{"compound": "strontium arsenide Sr5As4", "space_group": "Cmce, #64", "system": "(100)-oriented surface, terminated by As over 2 Sr, from the bulk band edges", "method": "r2SCAN+rVV10", "conduction band minimum below the vacuum level [eV]": 3.97}
{"compound": "chalcopyrite ZnGeP2", "space_group": "I-42d", "method": "vdW-DF2", "bulk modulus B0 [GPa]": 60, "expt.": "bulk modulus = 79 GPa (energy-dispersive x-ray diffraction in a diamond anvil cell)"}
{"compound": "intermetallic PaOsSn", "space_group": "P-62m, #189", "method": "r2SCAN", "6d-projected local density of states at the Fermi level per eV per protactinium atom": 0.25, "5f-projected local density of states at the Fermi level per eV per protactinium atom": 0.63, "5d-projected local density of states at the Fermi level per eV per osmium atom": 0.098, "5s-projected local density of states at the Fermi level per eV per tin atom": 0.010, "5p-projected local density of states at the Fermi level per eV per tin atom": 0.047}
{"compound": "sodium lithium molybdenum fluoride NaLiMoF6", "space_group": "C2/c, #15", "method": "r2SCAN+U", "mean Mo spin magnetic moment including the spin polarization it induces [μB]": 2}